caesium antimony bromide (space group P-3m1) by HSE06+D3 -> computed E<sub>gap</sub> 2.36 eV [experiment: optical gap = 2.5 eV (layered vacancy-ordered perovskite, powder, UV-vis reflectance)]
CsRb<sub>2</sub>TlCl<sub>6</sub> (space group R-3) by r2SCAN+rVV10 -> E above hull 57 meV/atom, cohesive energy (E<sub>coh</sub>) 3.05 eV per atom, density 3.37 g/cm³, spin-orbit-corrected formation energy per atom -1.773 eV per atom
NiZn<sub>2</sub> (space group Pnma) by DFT-r2SCAN -> ρλ product along the least favorable axis 19.7 ×10⁻¹⁶ Ω m²
Y5Au2Sb (space group I4/mcm) by DFT-r2SCAN -> orbital-resolved DOS at E<sub>F</sub> for Y 4d (eV⁻¹ per Y atom) 0.96, orbital-resolved DOS at E<sub>F</sub> for Au 5d (eV⁻¹ per Au atom) 0.075, orbital-resolved DOS at E<sub>F</sub> for Sb 5s (eV⁻¹ per Sb atom) 0.016, orbital-resolved DOS at E<sub>F</sub> for Sb 5p (eV⁻¹ per Sb atom) 0.16
Ba6SnNb4O18 (space group R-3m) by DFT-r2SCAN -> single-axis rms displacement u<sub>rms</sub> (Ba, 298 K) 0.081 Å, single-axis rms displacement u<sub>rms</sub> (Sn, 298 K) 0.053 Å, single-axis rms displacement u<sub>rms</sub> (Nb, 298 K) 0.061 Å, single-axis rms displacement u<sub>rms</sub> (O, 298 K) 0.090 Å
Tl<sub>2</sub>AgCuCl<sub>6</sub> (space group I4/mmm) by r2SCAN+U+rVV10 -> DOS(E<sub>F</sub>) 0.16 per eV per atom
CsRb<sub>3</sub>Cu<sub>2</sub>As<sub>2</sub> (space group Pm) by r2SCAN+rVV10 -> m<sub>e</sub>* 0.39 m₀
SrCaLa<sub>2</sub>Ni (space group P4/mmm) by DFT-r2SCAN -> modulus of rigidity 13.6 GPa, modulus of elasticity in tension 35.3 GPa, Poisson's ratio (μ) 0.30, density 4.19 g/cm³, B 29.4 GPa, A<sub>U</sub> 0.31
Ba2AlSe4 (space group P21/m) by r2SCAN+rVV10 -> orbital-resolved DOS at E<sub>F</sub> for Ba 5d (eV⁻¹ per Ba atom) 0.010, orbital-resolved DOS at E<sub>F</sub> for Al 3p (eV⁻¹ per Al atom) 0.010, orbital-resolved DOS at E<sub>F</sub> for Se 4p (eV⁻¹ per Se atom) 0.11
germanium(II) fluoride (space group Pnma) by r2SCAN+rVV10 -> V<sub>zz</sub>(Ge) -19.4 ×10²¹ V/m², electric field gradient asymmetry η at the germanium nucleus 0.31, absolute value of the nuclear quadrupole coupling constant of germanium 91.8 MHz, frequency of the uppermost Ge NQR line 15.2 MHz
strontium magnesium tetrafluoride (space group Cmc2<sub>1</sub>), Al<sub>Mg</sub> defect, under the most favorable growth conditions for the defect by r2SCAN with HSE06 band edges -> ΔH<sub>f</sub> (E<sub>F</sub> = E<sub>VBM</sub> + E<sub>g</sub>/2) -2.19 eV
tantalum(IV) selenide (space group R-3m), [1-100]–[11-20] shear strain: +2.25% by r2SCAN+D3(BJ) (remark: without LO-TO splitting) -> top zone-centre optical mode 269 cm-1
beryllium diphosphide (space group P4<sub>1</sub>2<sub>1</sub>2), (001) surface plane, terminated by BeP over 2 P, from the bulk band edges by DFT-HSE06 -> surface ionisation energy 5.81 eV
rock salt magnesium monosulfide (space group Fm-3m), holes by r2SCAN + spin-orbit coupling -> thermoelectric power (TEP) at 300 K with doping of 1e+18 per cubic centimetre 630 μV/K, thermoelectric power (TEP) at 300 K with doping of 1e+19 per cubic centimetre 433 μV/K, thermoelectric power (TEP) at 300 K with doping of 1e+20 per cubic centimetre 246 μV/K, thermoelectric power (TEP) at 300 K with doping of 1e+21 per cubic centimetre 98 μV/K
junction between In<sub>0.375</sub>Ga<sub>0.625</sub>As<sub>0.8125</sub>Sb<sub>0.1875</sub> and Al<sub>0.75</sub>Ga<sub>0.25</sub>As<sub>0.5</sub>Sb<sub>0.5</sub> grown on InP(001) by HSE06 + spin-orbit coupling -> conduction band offset ΔE<sub>c</sub> (positive if lower in In<sub>0.375</sub>Ga<sub>0.625</sub>As<sub>0.8125</sub>Sb<sub>0.1875</sub>) 0.907 eV, valence band offset ΔE<sub>v</sub> (positive if lower in Al<sub>0.75</sub>Ga<sub>0.25</sub>As<sub>0.5</sub>Sb<sub>0.5</sub>) 0.145 eV, computed energy gap of In<sub>0.375</sub>Ga<sub>0.625</sub>As<sub>0.8125</sub>Sb<sub>0.1875</sub> 0.505 eV, computed energy gap of Al<sub>0.75</sub>Ga<sub>0.25</sub>As<sub>0.5</sub>Sb<sub>0.5</sub> 1.56 eV
Sr<sub>2</sub>CrN<sub>3</sub> (space group P-1), Ba<sub>Sr</sub> defect (site 1 of 2), substituted fraction x = 1/12 by r2SCAN+rVV10 -> computed largest spacing between adjacent energy levels near the Fermi level 0.923 eV, computed highest occupied to lowest unoccupied eigenvalue gap 0.923 eV
KCoO<sub>2</sub> (space group I-42d) by r2SCAN+U -> average K Bader charge 0.84 e, average Co Bader charge 1.60 e, average O Bader charge -1.22 e
spinel MnRh<sub>2</sub>O<sub>4</sub>, (100) surface plane, terminated by a half-occupied layer of Mn over 2 O, from the bulk band edges by r2SCAN+U -> CBM depth below vacuum 3.29 eV
TaZrWSi6 (space group Fmm2) by PET-MAD-S 1.6 (machine-learned potential) (remark: without LO-TO splitting) -> top zone-centre optical mode 367 cm-1
Ba<sub>2</sub>Ca<sub>2</sub>Cd<sub>2</sub>AsPBi<sub>2</sub> (space group Cm) by DFT-r2SCAN -> formation energy per atom -1.02 eV per atom
silver (001) deposited on magnesium titanate (10−14) (ilmenite type) by r2SCAN+rVV10 with HSE06 band edges -> barrier height Φ<sub>Bn</sub> 1.08 eV
TiNbTe<sub>4</sub> (space group C2/m) by r2SCAN+rVV10 -> optical reflectivity R at 450 nm 34 %, optical reflectivity R at 550 nm 35 %, optical reflectivity R at 633 nm 35 %, optical reflectivity R at 650 nm 37 %
KZn2(BO3)Cl2 (space group R32), S on Cl's site by r2SCAN with HSE06 band edges -> unpaired electron number in the q = 0 state 1, unpaired electron number in the q = -1 state 0.00
C<sub>8</sub>H<sub>12</sub>Cl<sub>2</sub>N<sub>6</sub>O<sub>4</sub> (space group C2/c) by r2SCAN+rVV10 -> E above hull 182 meV/atom, cohesive energy (E<sub>coh</sub>) 4.58 eV per atom, density 1.88 g/cm³
CTAS (calcium tantalum aluminum silicate), at 300 kelvin by DFT-r2SCAN -> lattice thermal conductivity along the a axis 1.6 W/(m K), phonon thermal conductivity along b 1.6 W/(m K), lattice thermal conductivity along the c axis 2.0 W/(m K)
Ta<sub>6</sub>W<sub>5</sub>Ir (space group Immm) by DFT-r2SCAN -> interband ε<sub>2</sub> at 0.5 eV 85, interband ε<sub>2</sub> at 0.75 eV 56, interband ε<sub>2</sub> at 1 eV 38, interband ε<sub>2</sub> at 1.25 eV 33, interband ε<sub>2</sub> at 1.5 eV 30, interband ε<sub>2</sub> at 2 eV 24
Pb<sub>2</sub>Ti<sub>4</sub>O<sub>9</sub>F<sub>2</sub> (space group C2/m) by DFT-r2SCAN -> Fröhlich α (electrons) 4.36, stabilisation energy of the electron polaron 318 meV, Fröhlich α (holes) 4.49, binding energy of the hole polaron 329 meV, mean polar LO phonon energy 69 meV
AgGaO2 (space group R3m) by r2SCAN shifted to the HSE06 gap -> n<sub>∞</sub> 2.23, electronic contribution to the dielectric constant 4.99, refractive index at 589 nm 2.35, optical birefringence (λ → ∞) 0.048, birefringence Δn at 589 nm 0.057, direct absorption edge (α = 1 μm⁻¹) 2.62 eV
IrNi<sub>3</sub>Ag<sub>4</sub> (space group R3m) by PET-OMat-S (machine-learned potential) (remark: without LO-TO splitting) -> top zone-centre optical mode 257 cm-1
Si<sub>0.52</sub>Al<sub>0.35</sub>B<sub>0.13</sub>O<sub>1.76</sub> glass by r2SCAN+rVV10 (remark: a learned potential made the glass) -> minimum thermal conductivity κ<sub>min</sub> at 300 K from the Cahill model 1.1 W/(m K), Cahill-Pohl minimum thermal conductivity at high temperature 1.3 W/(m K), v<sub>L</sub> 6.25 km s⁻¹, shear wave speed 3.57 km s⁻¹
RbHgIrF<sub>6</sub> (space group P312) by r2SCAN shifted to the HSE06 gap + spin-orbit coupling -> computed offset of the absorption onset above the band gap 0.16 eV, direct absorption edge (α = 10 μm⁻¹) 2.26 eV
gray tin (elemental tin), Nb<sub>Sn</sub> defect, dopant: Nb, 12.5% by DFT-r2SCAN -> a-axis length 6.529 Å, mean distance between the dopant and its 4 nearest neighbours 2.753 Å, change in cell volume per atom -1.713 %